Calculated properties

We ran DFT-PBEsol on TaSi3C4 (P3m1) and found that its bulk modulus is 215 GPa.
When Cs2NiI4 (P2_1/m) is calculated with r2SCAN+rVV10 fit to orders, the Curie-Weiss temperature by the fit to orders is -51 K.
When VNbC (I-4m2) is calculated with DFT-PBEsol, the elastic constant C33 is 262.0 GPa, the elastic constant C44 is 85.01 GPa, the Drude plasma energy (mean over directions) is 3.358 eV, the Drude plasma energy (in the basal plane) is 3.652 eV, the Drude plasma energy (along c) is 2.674 eV and the resistivity times mean free path, ρλ (mean over directions) is 10.76 10⁻¹⁶ Ω m².
When VMoRe2 (Fm-3m) (treated as non-magnetic) is calculated with DFT-r2SCAN, the volume is 15 Å³/atom.
When In2Se2S (R-3m) is calculated with r2SCAN+rVV10, the volume is 24 Å³/atom.
We ran DFT-r2SCAN on iridium and found that its density of states within about 0.2 eV of the Fermi level is 0.867 states/eV per atom, its mean Fermi velocity is 8.310 10⁵ m/s, its Drude plasma energy (mean over directions) is 10.77 eV and its resistivity times mean free path, ρλ (mean over directions) is 3.748 10⁻¹⁶ Ω m². In experiments on Ir (Fm-3m), the product of resistivity and mean free path is 3.8 10⁻¹⁶ Ω m² (film, 295 K, by Fuchs' model, Fuchs-Sondheimer fit of resistivity against thickness).
When TiMo2 (I4/mmm) is calculated with DFT-PBEsol, the volume is 15 Å³/atom.
We ran r2SCAN+D3 on PH2Cl3 (R-3) and found that its density is 1.91 g/cm³.
We ran DFT-r2SCAN on ordered MnFe2Ge0.5Si0.5 (R-3m) and found that its density is 7.73 g/cm³, its energy above competing phases is 110 meV/atom, its cohesive energy is 4.29 eV/atom and its states at Fermi level is 0.53 per eV per atom.
When Ba3TaCuAs4 (Pmc2_1) (temperature: 300) is calculated with self-consistent phonons (a learned potential corrected by r2SCAN, on DFT's structure as the potential relaxed it when warm), the lowest static frequency in the superlattice at 300 K by SCPH in a potential corrected to r2SCAN is 0 cm⁻¹, the static frequency of the softest mode that doubles the cell at 300 K by SCPH in a potential corrected to r2SCAN is 0 cm⁻¹, the static frequency of the lowest optical mode at Γ at 300 K by SCPH in a potential corrected to r2SCAN is 4 cm⁻¹, the static frequency of the lowest optical mode at Γ, if it's polar, at 300 K by SCPH in a potential corrected to r2SCAN is 4 cm⁻¹, the anharmonicity σ at 300 K by SCPH in a potential corrected to r2SCAN is 0.24 and the vibrational free energy at 300 K by SCPH in a potential corrected to r2SCAN is -54.5 meV per atom.
We ran DFT-PBEsol on Zr3HfO8 (P-43m) and found that its mean electronic relative permittivity is 5.555, its long-wavelength refractive index (mean over directions) is 2.357 and its birefringence (extraordinary less ordinary index) is 0.000.
When scandium oxyfluoride (Pmn2_1) is calculated with DFT-r2SCAN, the magnetic moment is 0.0 μB/atom.
We ran bond-order (force field) on wurtzite zinc telluride and found that its volume is 27 Å³/atom. Measurements on ZnTe (P63mc) find a volume of 27.59 Å³/atom (diffraction).
We ran PBE+D3 on LiC (Immm) and found that its theoretical band gap is 3.1 eV.
We ran PBE+U on SrGdBi3 (Pnna) and found that its lattice constant a is 15.80 Å, its lattice constant b is 6.622 Å and its lattice constant c is 6.456 Å.
When antifluorite rubidium telluride (uniaxially strained by -1% along [001]) is calculated with DFT-PBE, the theoretical band gap is 1.9 eV. Experimentally, unstrained Rb2Te (phase not stated) has a band gap of 3.3 eV.